First-principles data

WC gives MnWV4 in I-4m2 a calculated band gap of 0.00 eV.

PBEsol gives monoclinic KLuW2O8 (remark: without LO-TO splitting) a highest zone-center phonon frequency of 921 cm⁻¹.

r2SCAN predicts that LaAg2TeO6 in P2_1/c has a states at Fermi level with spin-orbit coupling of 0.22 per eV per atom.

r2SCAN gives Ag2Ga2Se3Te in C2 a lowest optical phonon at the zone centre (negative if imaginary) of 24.49 cm⁻¹.

r2SCAN predicts that FePd6In in P4/mmm has a site moments (Fe) of 3.58 μB.

r2SCAN gives TiGeSi in Cmcm a rms displacement along one axis at 298 K (Ti) of 0.062 Å, a rms displacement along one axis at 298 K (Ge) of 0.073 Å and a rms displacement along one axis at 298 K (Si) of 0.069 Å.

r2SCAN with HSE06 band edges gives Ag_i in ZrO2 in P4_2/nmc (remark: further charges may be stable) a unpaired electrons (charge +3) of 0.00, a unpaired electrons (charge +2) of 1, a unpaired electrons (charge +1) of 0.00 and a unpaired electrons (charge -1) of 0.00.

r2SCAN gives SrCe2O4 in P6_3/mmc a net magnetic moment of 0.00 μB per atom.

r2SCAN gives TaZn3 in Pm-3m a reflectance (450 nm) of 44 %, a reflectance (550 nm) of 38 %, a reflectance (633 nm) of 39 % and a reflectance (650 nm) of 41 %.

r2SCAN predicts that CaAg2Se2 in P-3m1 has an electron mass (in the ab plane) of 0.17 m_e and an electron mass (along c) of 0.14 m_e.

r2SCAN gives Ni8Rh6Zn in P-1 a calculated band gap of 0.00 eV.

PBEsol gives Lu2GeMoO8 in I-4 (remark: doubtful) a hole mass (harmonic mean over directions) of 3.432 m_e.

CCSD(T) embedded in RPA+ gives V migration by the interstitial mechanism in BAs (zinc-blende, charge +1, unpaired electrons: 2) (remark: The program warned of embedding_open_shell_cut; this method missed its lab check) a migration barrier (in all three dimensions) of 2.64 eV.

r2SCAN gives ZnCN2 in I-42d a highest phonon frequency of 2233 cm-1, a highest longitudinal phonon frequency at gamma of 2233 cm-1, a mean phonon frequency of 566 cm-1, a Debye temperature of the mean phonon frequency of 1085 K, a widest phonon gap of 720 cm-1 and a zero point energy of 105.2 meV/atom.

r2SCAN gives the (120) surface of MnCo2B in Pnma a surface energy of 2.79 J/m².

r2SCAN predicts that Ba3SrCa4 in Pmn21 has a states at the Fermi level of 0.40 per eV per atom.

HSE06 gives Tl2InGaTe4 in P42/mcm a calculated band gap of 0.90 eV. Experiment gives Tl2InGaTe4 (alloy, I4/mcm) a band gap of 0.85 eV (thermal gap from resistivity and Hall carrier density).

r2SCAN predicts that the Rh–Zn antisite pair in La3Rh7Zn2 in R-3m (charge: 0) has an energy to exchange two nearby atoms of 0.74 eV.

r2SCAN gives Na2PbI4 in Cmmm a longest distance from Na to its first shell of neighbours of 3.258 Å.

r2SCAN gives Ti6Nb2V in C2/m a volume of 17.3 Å³ per atom.

r2SCAN gives ordered Ba2Mg0.5Zn0.5 in P4/mmm a density of states within about 0.2 eV of the Fermi level of 0.993 states/eV per atom.

r2SCAN+rVV10 predicts that Sr6Bi3P in P21/c has a formation energy of -1.11 eV per atom.

r2SCAN predicts that YPtZn2 in Cmcm has a states at the Fermi level per eV per atom of its element (Y 4d) of 0.92, a states at the Fermi level per eV per atom of its element (Pt 5d) of 0.18 and a states at the Fermi level per eV per atom of its element (Zn 3d) of 0.011.

r2SCAN gives MgScTa2N4 in P2/m a states at Fermi level with spin-orbit coupling of 0.33 per eV per atom and a cohesive energy with spin-orbit coupling of 6.48 eV/atom.